Calculated properties

At the r2SCAN+rVV10 level, Y₄Bi₂AsS (P2/m) shows a V/N of 26.7 A^3/atom. According to MS0, InGaAl₂N₄ (I4̄) ((001) plane strained biaxially by +3%) has a V/N of 12.0 A^3/atom. At the BEEF-vdW level, Zr₂Hf₂CoIrSi₄ (C222) shows a V/N of 17.1 A^3/atom. According to DFT (PBEsol), Ni2CuGa (I-4m2) has a V/N of 11.3 A^3/atom. According to r2SCAN+U, Co₂(PO₄)Cl (C2/c) has a V/N of 13.1 A^3/atom. Experimentally, Co2(PO4)Cl (C2/c) has a volume of 13.02 Å³/atom (diffraction). According to r2SCAN meta-GGA, V₃Cr₂Ga (P4/mmm) has a V/N of 13.3 A^3/atom. According to r2SCAN meta-GGA, TiMnCu₄Al₂ (P4/mmm) has a V/N of 13.2 A^3/atom. According to r2SCAN-L, Nb₃Mn₂Pd (P4/mmm) has a V/N of 15.1 A^3/atom. At the r2SCAN+U level, CaNiMoO₄(O₂) (P2₁2₁2₁) shows a V/N of 12.3 A^3/atom. According to MACE-MPA-0 (machine-learned potential), YLu₅Al₂O₂ (I4/mmm) has a V/N of 20.5 A^3/atom. According to DFT (PBEsol), Th4Si3GeSe4 (C2/m) has a V/N of 22.9 A^3/atom. At the SevenNet-l3i5 (machine-learned potential) level, Cs₂CaSnO₄ (P1) shows a V/N of 18.2 A^3/atom. According to PET-OMAD-S (machine-learned potential), InGa₃P₂Bi₂ (P4̄m2) has a V/N of 26.6 A^3/atom. According to HSE06+D3, Cu₂MgGeSe₄ (I4̄2m) has a V/N of 21.8 A^3/atom. According to r2SCAN+rVV10, Au₃Sn (I4/mmm) has a V/N of 18.8 A^3/atom. At the r2SCAN+rVV10 level, Ru₄IrNiAl₆ (P4mm) shows a V/N of 13.0 A^3/atom. According to rVV10, Zr3S2Se4 (R3) has a V/N of 25.1 A^3/atom. According to r2SCAN meta-GGA, SrHfCu₁₀ (Pmmm) has a V/N of 14.5 A^3/atom. According to r2SCAN meta-GGA, K₆W₂O₉ (Fm3̄m) has a V/N of 25.2 A^3/atom. According to r2SCAN meta-GGA, Mo2RuAl (Immm) has a V/N of 14.5 A^3/atom. At the r2SCAN meta-GGA level, Tl₂AgGa₃Al₄S₁₂ (P1) shows a V/N of 23.7 A^3/atom. At the PET-OMat-S (machine-learned potential) level, FeCo15Ni4 (P4/mmm) (at 7.5 GPa) shows a V/N of 10.1 A^3/atom. At the r2SCAN meta-GGA level, Ca₃Cu₂Al₇ (R3̄m) shows a V/N of 19.1 A^3/atom. According to r2SCAN meta-GGA, AgCuCdSnSe4 (I-4) has a V/N of 26.2 A^3/atom.